Entropy at 300 K: theory against experiment

### C40 TaSi2 (P6222)
| source | value | notes |
|---|---|---|
| DFT (PBEsol) | 70.14 J/(K mol TaSi2) | calculated |
| PET-OMAD-S (machine-learned potential) | 71.79 J/(K mol TaSi2) | calculated |
| lab | 75.27 J/(mol K) | standard entropy, 298 K |
| lab | 75.3 J/(mol K) | standard entropy, hexagonal, 298 K |

### Cu2Sb (P4/nmm)
| source | value | notes |
|---|---|---|
| DFT (PBEsol) | 118.1 J/(K mol Cu2Sb) | calculated |
| PET-OMAD-S (machine-learned potential) | 120.4 J/(K mol Cu2Sb) | calculated |
| lab | 126.4 J/(mol K) | standard entropy, 298 K |
| lab | 30.4 cal/(mol K) | standard entropy |
| lab | 30.23 cal/(mol K) | standard entropy, 298 K |

### 1T-NiTe2 (P-3m1)
| source | value | notes |
|---|---|---|
| PET-OMAD-S (machine-learned potential) | 118.1 J/(K mol NiTe2) | calculated |
| DFT (PBEsol) | 117.4 J/(K mol NiTe2) | calculated |
| lab | 28.76 cal/(mol K) | standard entropy, 298 K |

### stishovite (SiO2)
| source | value | notes |
|---|---|---|
| r2SCAN meta-GGA | 23.8 J/(K mol SiO2) | calculated |
| DFT-LDA | 24.39 J/(K mol SiO2) | calculated |
| PET-OMAD-S (machine-learned potential) | 25.3 J/(K mol SiO2) | calculated |
| DFT (PBEsol) | 24.77 J/(K mol SiO2) | calculated |
| lab | 6.13 cal/(mol K) | standard entropy, stishovite, 298 K |
| lab | 24 J/(mol K) | standard entropy, polycrystal, 298.15 K, thermal relaxation calorimetry |

### B27-TiB
| source | value | notes |
|---|---|---|
| DFT (PBEsol) | 27.46 J/(K mol TiB) | calculated |
| r2SCAN meta-GGA | 27.48 J/(K mol TiB) | calculated |
| PET-OMAD-S (machine-learned potential) | 28.08 J/(K mol TiB) | calculated |
| lab | 30 J/(mol K) | standard entropy, 298 K |
| lab | 24.24 J/(mol K) | standard entropy, 298 K |

### B1 PbS
| source | value | notes |
|---|---|---|
| DFT-LDA | 87.64 J/(K mol PbS) | calculated |
| PET-OMAD-S (machine-learned potential) | 92.4 J/(K mol PbS) | calculated |
| DFT (PBEsol) | 89.58 J/(K mol PbS) | calculated |
| lab | 91.2 J/(mol K) | standard entropy, 298.15 K, evaluated compilation |
| lab | 91 J/(mol K) | standard entropy, 298 K |
| lab | 21.83 cal/(mol K) | standard entropy, NaCl type, 298 K |
| lab | 21.84 cal/(mol K) | standard entropy, galena, 298.15 K |

### Li (Im-3m)
| source | value | notes |
|---|---|---|
| DFT (PBEsol) | 27.28 J/(K mol Li) | calculated |
| PET-OMAD-S (machine-learned potential) | 28.1 J/(K mol Li) | calculated |
| DFT (PBE) | 27.56 J/(K mol Li) | calculated |
| lab | 29.1 J/(mol K) | standard entropy, Na type (bcc), 298 K |
| lab | 29.12 J/(mol K) | standard entropy, 298.15 K |
| lab | 28 J/(mol K) | standard entropy, bcc, 298 K |

### pyrite-type OsS2 (Pa-3)
| source | value | notes |
|---|---|---|
| PET-OMAD-S (machine-learned potential) | 63.93 J/(K mol OsS2) | calculated |
| DFT (PBEsol) | 60.3 J/(K mol OsS2) | calculated |
| lab | 13 cal/(mol K) | standard entropy, 298 K |
| lab | 55 J/(mol K) | standard entropy, cubic, 298 K |